DFT results

[r2SCAN] zinc tantalate in P321, No. 150: volume per atom = 11.1 Å³/atom [expt.: ZnTa2O6 (Pbcn): volume 11.32 Å³/atom (diffraction)]
[rSCAN] CaGe2Ir2 in I4/mmm: volume per atom = 18.6 Å³/atom
[r2SCAN+rVV10] Na17CaMg18IrBi17 in P4mm: volume per atom = 27.9 Å³/atom
[r2SCAN] ordered AlP0.25As0.25Sb0.5 in P3m1, No. 156: volume per atom = 25.4 Å³/atom
[r2SCAN] Nb2CSb MAX phase in P63/mmc: volume per atom = 16.0 Å³/atom
[r2SCAN] LiLa2AgO2S2 in P-4m2, No. 115: volume per atom = 18.3 Å³/atom
[TM] Hf2Zr3N4 in P-3m1, No. 164, at p = 6 GPa: volume per atom = 12.8 Å³/atom
[r2SCAN] ZrAu2Zn8 in Immm, No. 71: volume per atom = 16.1 Å³/atom
[PET-OMat-S (machine-learned potential)] Sn2BiGaSe2S3 in Cm: volume per atom = 27.6 Å³/atom
[r2SCAN] zinc indate in Cmcm, No. 63: volume per atom = 11.7 Å³/atom
[HSE06] ordered CdGe0.5Si0.5As2 in I-42m, No. 121: volume per atom = 24.7 Å³/atom
[GAM] In3Ga2P2Sb3 in R3m: volume per atom = 31.2 Å³/atom